r2SCAN+rVV10 run on Si2BP (I-42d) finished: lattice thermal conductivity κ_a at 300 K from r2SCAN BTE calculations = 163.01 W m⁻¹ K⁻¹, b-axis lattice thermal conductivity at 300 K from the Boltzmann transport equation with r2SCAN = 163.01 W m⁻¹ K⁻¹, phonon thermal conductivity along the c axis at 300 K from r2SCAN Boltzmann transport calculations = 165.25 W m⁻¹ K⁻¹, phonon mean-free-path at a normalised accumulated thermal conductivity of 0.5 at 300 K (Peierls–Boltzmann equation, r²SCAN) = 470.3 nm, average lattice thermal conductivity κ_L at 300 K without isotope scattering (Boltzmann transport equation, r2SCAN) = 174.73 W m⁻¹ K⁻¹, 4ph scattering rate Γ_4ph normalised by the total rate for heat-carrying modes at 300 K (BTE with r2SCAN force constants) = 4.0 %
r2SCAN+rVV10 run on AgGa3As2Se2 (P-4m2) finished: lattice thermal conductivity κ_a at 300 K from r2SCAN BTE calculations = 2.81 W m⁻¹ K⁻¹, b-axis lattice thermal conductivity at 300 K from the Boltzmann transport equation with r2SCAN = 2.81 W m⁻¹ K⁻¹, phonon thermal conductivity along the c axis at 300 K from r2SCAN Boltzmann transport calculations = 0.80 W m⁻¹ K⁻¹, phonon mean-free-path at a normalised accumulated thermal conductivity of 0.5 at 300 K (Peierls–Boltzmann equation, r²SCAN) = 10.8 nm, average lattice thermal conductivity κ_L at 300 K without isotope scattering (Boltzmann transport equation, r2SCAN) = 2.16 W m⁻¹ K⁻¹, 4ph scattering rate Γ_4ph normalised by the total rate for heat-carrying modes at 300 K (BTE with r2SCAN force constants) = 24.4 %
r2SCAN+rVV10 run on Zn3BeTe4 (P-43m) finished: lattice thermal conductivity κ_a at 300 K from r2SCAN BTE calculations = 16.45 W m⁻¹ K⁻¹, b-axis lattice thermal conductivity at 300 K from the Boltzmann transport equation with r2SCAN = 16.45 W m⁻¹ K⁻¹, phonon thermal conductivity along the c axis at 300 K from r2SCAN Boltzmann transport calculations = 16.45 W m⁻¹ K⁻¹, phonon mean-free-path at a normalised accumulated thermal conductivity of 0.5 at 300 K (Peierls–Boltzmann equation, r²SCAN) = 278.4 nm, average lattice thermal conductivity κ_L at 300 K without isotope scattering (Boltzmann transport equation, r2SCAN) = 17.30 W m⁻¹ K⁻¹, 4ph scattering rate Γ_4ph normalised by the total rate for heat-carrying modes at 300 K (BTE with r2SCAN force constants) = 15.3 %
r2SCAN+rVV10 run on orthorhombic antiperovskite Ba3SiO finished: lattice thermal conductivity κ_a at 300 K from r2SCAN BTE calculations = 1.45 W m⁻¹ K⁻¹, b-axis lattice thermal conductivity at 300 K from the Boltzmann transport equation with r2SCAN = 1.50 W m⁻¹ K⁻¹, phonon thermal conductivity along the c axis at 300 K from r2SCAN Boltzmann transport calculations = 1.56 W m⁻¹ K⁻¹, phonon mean-free-path at a normalised accumulated thermal conductivity of 0.5 at 300 K (Peierls–Boltzmann equation, r²SCAN) = 8.6 nm, average lattice thermal conductivity κ_L at 300 K without isotope scattering (Boltzmann transport equation, r2SCAN) = 1.51 W m⁻¹ K⁻¹, 4ph scattering rate Γ_4ph normalised by the total rate for heat-carrying modes at 300 K (BTE with r2SCAN force constants) = 12.3 % [experiment: thermal conductivity 1 W/(m K) (polycrystal, 87% dense, 300 K, less the electrons' part, laser flash)]
r2SCAN run on NaCl-type gallium nitride finished: lattice thermal conductivity κ_a at 300 K from r2SCAN BTE calculations = 10.82 W m⁻¹ K⁻¹, b-axis lattice thermal conductivity at 300 K from the Boltzmann transport equation with r2SCAN = 10.82 W m⁻¹ K⁻¹, phonon thermal conductivity along the c axis at 300 K from r2SCAN Boltzmann transport calculations = 10.82 W m⁻¹ K⁻¹, phonon mean-free-path at a normalised accumulated thermal conductivity of 0.5 at 300 K (Peierls–Boltzmann equation, r²SCAN) = 21.2 nm, average lattice thermal conductivity κ_L at 300 K without isotope scattering (Boltzmann transport equation, r2SCAN) = 10.87 W m⁻¹ K⁻¹, 4ph scattering rate Γ_4ph normalised by the total rate for heat-carrying modes at 300 K (BTE with r2SCAN force constants) = 10.5 % [experiment: GaN (P63mc): thermal conductivity 2 W/(cm K) (single crystal, 1e+18 carriers per cm³, in the basal plane, 298 K, n-type, laser flash), thermal conductivity 200 W/(m K) (along c)]
r2SCAN+rVV10 run on Cs2Ag2Cu2TaVTe8 (P1) finished: lattice thermal conductivity κ_a at 300 K from r2SCAN BTE calculations = 0.27 W m⁻¹ K⁻¹, b-axis lattice thermal conductivity at 300 K from the Boltzmann transport equation with r2SCAN = 0.47 W m⁻¹ K⁻¹, phonon thermal conductivity along the c axis at 300 K from r2SCAN Boltzmann transport calculations = 0.43 W m⁻¹ K⁻¹, phonon mean-free-path at a normalised accumulated thermal conductivity of 0.5 at 300 K (Peierls–Boltzmann equation, r²SCAN) = 11.5 nm, average lattice thermal conductivity κ_L at 300 K without isotope scattering (Boltzmann transport equation, r2SCAN) = 0.38 W m⁻¹ K⁻¹, 4ph scattering rate Γ_4ph normalised by the total rate for heat-carrying modes at 300 K (BTE with r2SCAN force constants) = 17.0 %
r2SCAN run on columbite-type zinc metavanadate finished: lattice thermal conductivity κ_a at 300 K from r2SCAN BTE calculations = 2.86 W m⁻¹ K⁻¹, b-axis lattice thermal conductivity at 300 K from the Boltzmann transport equation with r2SCAN = 2.35 W m⁻¹ K⁻¹, phonon thermal conductivity along the c axis at 300 K from r2SCAN Boltzmann transport calculations = 4.37 W m⁻¹ K⁻¹, phonon mean-free-path at a normalised accumulated thermal conductivity of 0.5 at 300 K (Peierls–Boltzmann equation, r²SCAN) = 14.4 nm, average lattice thermal conductivity κ_L at 300 K without isotope scattering (Boltzmann transport equation, r2SCAN) = 3.23 W m⁻¹ K⁻¹, 4ph scattering rate Γ_4ph normalised by the total rate for heat-carrying modes at 300 K (BTE with r2SCAN force constants) = 8.0 %
r2SCAN run on scheelite YLF finished: lattice thermal conductivity κ_a at 300 K from r2SCAN BTE calculations = 5.18 W m⁻¹ K⁻¹, b-axis lattice thermal conductivity at 300 K from the Boltzmann transport equation with r2SCAN = 5.18 W m⁻¹ K⁻¹, phonon thermal conductivity along the c axis at 300 K from r2SCAN Boltzmann transport calculations = 6.79 W m⁻¹ K⁻¹, phonon mean-free-path at a normalised accumulated thermal conductivity of 0.5 at 300 K (Peierls–Boltzmann equation, r²SCAN) = 30.1 nm, average lattice thermal conductivity κ_L at 300 K without isotope scattering (Boltzmann transport equation, r2SCAN) = 5.73 W m⁻¹ K⁻¹, 4ph scattering rate Γ_4ph normalised by the total rate for heat-carrying modes at 300 K (BTE with r2SCAN force constants) = 6.9 % [experiment: thermal conductivity 7.2 W/(m K) (single crystal, in the basal plane), thermal conductivity 7.2 W/(m K) (along c, 300 K)]
r2SCAN run on YbPo (Fm-3m) (remark: without scattering by electrons) finished: lattice thermal conductivity κ_a at 300 K from r2SCAN BTE calculations = 9.45 W m⁻¹ K⁻¹, b-axis lattice thermal conductivity at 300 K from the Boltzmann transport equation with r2SCAN = 9.45 W m⁻¹ K⁻¹, phonon thermal conductivity along the c axis at 300 K from r2SCAN Boltzmann transport calculations = 9.45 W m⁻¹ K⁻¹, average lattice thermal conductivity κ_L at 300 K without isotope scattering (Boltzmann transport equation, r2SCAN) = 9.50 W m⁻¹ K⁻¹, lattice contribution to the thermal conductivity at 300 K, maximized over direction (Boltzmann equation, r2SCAN functional) = 9.45 W m⁻¹ K⁻¹
r2SCAN run on Cu2CdGeSeS3 (Cm) finished: lattice thermal conductivity κ_a at 300 K from r2SCAN BTE calculations = 4.82 W m⁻¹ K⁻¹, b-axis lattice thermal conductivity at 300 K from the Boltzmann transport equation with r2SCAN = 4.47 W m⁻¹ K⁻¹, phonon thermal conductivity along the c axis at 300 K from r2SCAN Boltzmann transport calculations = 3.93 W m⁻¹ K⁻¹, phonon mean-free-path at a normalised accumulated thermal conductivity of 0.5 at 300 K (Peierls–Boltzmann equation, r²SCAN) = 130.8 nm, average lattice thermal conductivity κ_L at 300 K without isotope scattering (Boltzmann transport equation, r2SCAN) = 4.25 W m⁻¹ K⁻¹, 4ph scattering rate Γ_4ph normalised by the total rate for heat-carrying modes at 300 K (BTE with r2SCAN force constants) = 15.1 %
r2SCAN+rVV10 run on MgCd2ZnTe4 (I-4) finished: lattice thermal conductivity κ_a at 300 K from r2SCAN BTE calculations = 4.73 W m⁻¹ K⁻¹, b-axis lattice thermal conductivity at 300 K from the Boltzmann transport equation with r2SCAN = 4.73 W m⁻¹ K⁻¹, phonon thermal conductivity along the c axis at 300 K from r2SCAN Boltzmann transport calculations = 4.38 W m⁻¹ K⁻¹, phonon mean-free-path at a normalised accumulated thermal conductivity of 0.5 at 300 K (Peierls–Boltzmann equation, r²SCAN) = 202.8 nm, average lattice thermal conductivity κ_L at 300 K without isotope scattering (Boltzmann transport equation, r2SCAN) = 4.68 W m⁻¹ K⁻¹, 4ph scattering rate Γ_4ph normalised by the total rate for heat-carrying modes at 300 K (BTE with r2SCAN force constants) = 22.0 %
r2SCAN run on YAl3O6 (C2/c) finished: lattice thermal conductivity κ_a at 300 K from r2SCAN BTE calculations = 7.67 W m⁻¹ K⁻¹, b-axis lattice thermal conductivity at 300 K from the Boltzmann transport equation with r2SCAN = 7.39 W m⁻¹ K⁻¹, phonon thermal conductivity along the c axis at 300 K from r2SCAN Boltzmann transport calculations = 9.63 W m⁻¹ K⁻¹, phonon mean-free-path at a normalised accumulated thermal conductivity of 0.5 at 300 K (Peierls–Boltzmann equation, r²SCAN) = 37.2 nm, average lattice thermal conductivity κ_L at 300 K without isotope scattering (Boltzmann transport equation, r2SCAN) = 8.31 W m⁻¹ K⁻¹, 4ph scattering rate Γ_4ph normalised by the total rate for heat-carrying modes at 300 K (BTE with r2SCAN force constants) = 3.9 %
r2SCAN run on Ca2Cd3Se4S (I-4m2) finished: lattice thermal conductivity κ_a at 300 K from r2SCAN BTE calculations = 3.58 W m⁻¹ K⁻¹, b-axis lattice thermal conductivity at 300 K from the Boltzmann transport equation with r2SCAN = 3.58 W m⁻¹ K⁻¹, phonon thermal conductivity along the c axis at 300 K from r2SCAN Boltzmann transport calculations = 1.42 W m⁻¹ K⁻¹, phonon mean-free-path at a normalised accumulated thermal conductivity of 0.5 at 300 K (Peierls–Boltzmann equation, r²SCAN) = 20.1 nm, average lattice thermal conductivity κ_L at 300 K without isotope scattering (Boltzmann transport equation, r2SCAN) = 2.90 W m⁻¹ K⁻¹, 4ph scattering rate Γ_4ph normalised by the total rate for heat-carrying modes at 300 K (BTE with r2SCAN force constants) = 18.2 %
r2SCAN run on Gd3ScO6 (Cmc21) (remark: without scattering by spins) finished: lattice thermal conductivity κ_a at 300 K from r2SCAN BTE calculations = 3.54 W m⁻¹ K⁻¹, b-axis lattice thermal conductivity at 300 K from the Boltzmann transport equation with r2SCAN = 3.42 W m⁻¹ K⁻¹, phonon thermal conductivity along the c axis at 300 K from r2SCAN Boltzmann transport calculations = 4.99 W m⁻¹ K⁻¹, average lattice thermal conductivity κ_L at 300 K without isotope scattering (Boltzmann transport equation, r2SCAN) = 4.00 W m⁻¹ K⁻¹, lattice contribution to the thermal conductivity at 300 K, maximized over direction (Boltzmann equation, r2SCAN functional) = 4.99 W m⁻¹ K⁻¹
r2SCAN run on chalcopyrite NaPN2 (I-42d) finished: lattice thermal conductivity κ_a at 300 K from r2SCAN BTE calculations = 18.50 W m⁻¹ K⁻¹, b-axis lattice thermal conductivity at 300 K from the Boltzmann transport equation with r2SCAN = 18.50 W m⁻¹ K⁻¹, phonon thermal conductivity along the c axis at 300 K from r2SCAN Boltzmann transport calculations = 16.85 W m⁻¹ K⁻¹, phonon mean-free-path at a normalised accumulated thermal conductivity of 0.5 at 300 K (Peierls–Boltzmann equation, r²SCAN) = 71.2 nm, average lattice thermal conductivity κ_L at 300 K without isotope scattering (Boltzmann transport equation, r2SCAN) = 17.96 W m⁻¹ K⁻¹, 4ph scattering rate Γ_4ph normalised by the total rate for heat-carrying modes at 300 K (BTE with r2SCAN force constants) = 7.2 %
r2SCAN run on SrCa3O4 (Pm-3m) finished: lattice thermal conductivity κ_a at 300 K from r2SCAN BTE calculations = 10.97 W m⁻¹ K⁻¹, b-axis lattice thermal conductivity at 300 K from the Boltzmann transport equation with r2SCAN = 10.97 W m⁻¹ K⁻¹, phonon thermal conductivity along the c axis at 300 K from r2SCAN Boltzmann transport calculations = 10.97 W m⁻¹ K⁻¹, phonon mean-free-path at a normalised accumulated thermal conductivity of 0.5 at 300 K (Peierls–Boltzmann equation, r²SCAN) = 71.3 nm, average lattice thermal conductivity κ_L at 300 K without isotope scattering (Boltzmann transport equation, r2SCAN) = 11.05 W m⁻¹ K⁻¹, 4ph scattering rate Γ_4ph normalised by the total rate for heat-carrying modes at 300 K (BTE with r2SCAN force constants) = 9.0 %